Calculated properties

Compound  Symmetry  Case  Functional  Remark  Result  experiment
tetradymite (Bi2Te2S)  -  -  r2SCAN+rVV10  -  field gradient's asymmetry (Bi) 0.00  -
BaZn2(PO4)2  P21/c, #14  Ba-on-Zn antisite defect, 4e (0.43, 0.07, 0.71)  r2SCAN with HSE06 band edges  -  emission width at 300 K (electron capture at charge +1) 0.81 eV  -
Zr6PdSb2  P-62m, #189  -  r2SCAN  -  colour CIELAB (L*) 78; colour CIELAB (a*) 0.00; colour CIELAB (b*) 5; colour CIELAB (C*) 5  -
magnesium thioindate  P-42m, #111  at the lattice parameters of MgIn2Se4  HSE06  -  lowest optical phonon at the zone centre (negative if imaginary) 75.41 cm⁻¹  -
C15H13ClN4O4  P-1, #2  -  r2SCAN+rVV10  -  hole mass (along b) 1.6 m_e  -
CuZn2AlSe4  I-42m, #121  -  AFQMC on cohesion (against r2SCAN)  -  correction by AFQMC to the cohesive energy 0.03 eV per atom  -
monoclinic zinc metasilicate (110) grown on cubic aluminum phosphide (110)  -  -  r2SCAN+rVV10 with HSE06 band edges  -  valence offset (film less substrate) -2.44 eV; conduction offset (film less substrate) 0.84 eV  -
amorphous In54Ge25Sn15Zn6 oxide  -  -  r2SCAN+rVV10  a learned potential made the glass  density 6.143 g/cm³; Young's modulus 99.381 GPa; mean coordination of the cations 5.324; mean bond length 2.053 Å; formation energy -1.767 eV/atom  -
Co2Pt3  I4/mmm, #139  -  PBEsol  -  current weighted mean free path at 300 K 32 nm; currents spin polarisation towards the majority 77 %  -
C4H6N6O3  C2/c, #15  biaxially strained by -2.4% in the (001) plane  HSE06+D3  -  lattice constant a 12.45 Å; lattice constant b 8.523 Å; lattice constant c 7.247 Å; density 1.699 g/cm³; mean distance to the nearest neighbour 1.144 Å; shortest distance from O to its first shell of neighbours 0.993 Å  C4H6N6O3 (C2/c): a = 12.844, b = 8.919, c = 6.988 Å (100 K, X-ray diffraction, on the paper's own axes)
Bi3InTe6  R3m, #160  T/K = 300  r2SCAN+rVV10  -  cubic forces at classical thermal displacements percent of harmonic 22; four phonon percent of heat carrying phonons scattering 13; tunnelling percent of conductivity 18  -
ErCdNpO6  P42nm  -  r2SCAN  -  formation energy -2.7 eV per atom  -
Hf2Rh3In  P-3m1  -  r2SCAN  -  unscreened plasma energy of free electrons 3.48 eV; least unscreened plasma energy over polarisations 3.42 eV; lowest plasmon 14.30 eV; sunlight absorbed by an opaque piece 50 %; daylight through a 10 nm film 38 %; width of hyperbolic range 0.00 eV  -
Ba2Ag5Ga3  P-4m2, #115  -  r2SCAN  -  reflectance (450 nm) 62 %; reflectance (550 nm) 66 %; reflectance (633 nm) 71 %; reflectance (650 nm) 71 %  -
NaO2F2  C2/m  -  HSE06  without LO-TO splitting  highest zone-center phonon frequency 1826 cm⁻¹  -
HgZnTe2  Cm, #8  -  r2SCAN + SOC  The undoped crystal's own electrons and holes change the coefficient by 10 μV/K or more up to 10¹⁸ per cm³ at 600 K and up to 10¹⁹ at 900 K, and the second set's often at heavier doping and lower temperature too. Those values, of which some even have their sign reversed, hang on the gap, and on giving electrons and holes the same relaxation time. r2SCAN usually makes a gap too narrow. HSE06 gives these bands a gap of 0.72 eV  undoped conductivity over relaxation time (third, 300 K) 0.0015 ×10¹⁸ per Ω m s; undoped conductivity over relaxation time (third, 600 K) 0.094 ×10¹⁸ per Ω m s; undoped conductivity over relaxation time (third, 900 K) 0.45 ×10¹⁸ per Ω m s  -
defect chalcopyrite CdGa2Se4  I-4  (112) surface, ending in 1.5 Se (out of 2 Se) over CdGa2, from the bulk band edges  r2SCAN+rVV10  -  surface ionization energy 6.5 eV  -
Ca3Pd2Si4  C2/m, #12  -  r2SCAN  -  mean Bader charge (Ca) 1.37 e; mean Bader charge (Pd) -1.02 e; mean Bader charge (Si) -0.52 e  -
ScInTe3  Cmc21, #36  T/K = 600  r2SCAN+rVV10  -  median speed (heat carriers along the best direction) 1.3 km/s; median lifetime (heat carriers along the best direction) 11 ps  -
Ba2SiSe4  P21/m, #11  H interstitial defect  DD-RSH-CAM  -  transition level above valence band (+1/-1) 2.08 eV; transition level below conduction band (+1/-1) 1.74 eV  -
alpha-tin(II) sulfide  Pnma, #62  -  LDA  doubtful: it relaxed to a cell whose proportions differ from the given one's by over 8%; without LO-TO splitting  highest zone-center phonon frequency 274 cm⁻¹  -
MgNi3F8  R-3m  -  r2SCAN+U+rVV10  -  mean spins with what they induce (Ni) 2 μB  -
Rb2Zn2O3  C2/m  -  HSE06  -  calculated least direct gap 3.02 eV; calculated band gap with spin-orbit coupling 3.02 eV; density 4.97 g/cm³; energy above competing phases 20 meV/atom  -
TaCoGa  P-62m, #189  -  r2SCAN  -  reflectance (450 nm) 54 %; reflectance (550 nm) 55 %; reflectance (633 nm) 57 %; reflectance (650 nm) 57 %  -
K3ScCl6  R-3  neutral Sc-on-K antisite (site 1 of 2), 30-atom cell  PBEsol  -  net spin moment of the cell 2 μB; largest spin moment on one atom 0.634 μB  -
In3AlAs2Sb2  R3m, #160  -  SevenNet-l3i5+D3(BJ) (machine-learned potential)  -  bulk modulus 49 GPa  -
tetradymite-type Bi2Te2Se  -  vacancy on the Te sublattice, in the growth limit that most favours this defect  r2SCAN+rVV10 with HSE06 band edges  further charges may be stable  formation energy with Fermi level at valence band top (charge +2) 0.23 eV; formation energy with Fermi level at valence band top (charge +1) 0.91 eV; formation energy with Fermi level at valence band top (charge 0) 1.29 eV  -
VCrB3  Cmcm  -  r2SCAN  -  states at the Fermi level 0.32 per eV per atom  -
r-boron monosulfide  R-3m, #166  -  HSE06  -  calculated band gap 3.0 eV  band gap 3.1 eV (rhombohedral layered r-BS, powder, 300 K, UV-visible absorption spectroscopy)
Ba3MgSn2  Ibam  -  r2SCAN  -  shear modulus 12.2 GPa; Young's modulus 31.0 GPa; Poisson ratio 0.27; density 4.60 g/cm³; hydrostatic bulk modulus 21.4 GPa; universal anisotropy index 1.4  -
rocksalt scandium mononitride  Fm-3m, #225  neutral vacancy on the Sc sublattice, scandium-rich, 32 atoms/cell  r2SCAN  doubtful: a missing or small moment may come from starting with too little spin, or none  formation energy 10.2 eV  -
MgZn2FeSn2O8  P2221, #17  -  r2SCAN+U  -  largest atomic moment 3.45 μB; magnetisation 0.00 T; lead of parallel spins over the best other order -1 meV per magnetic atom  -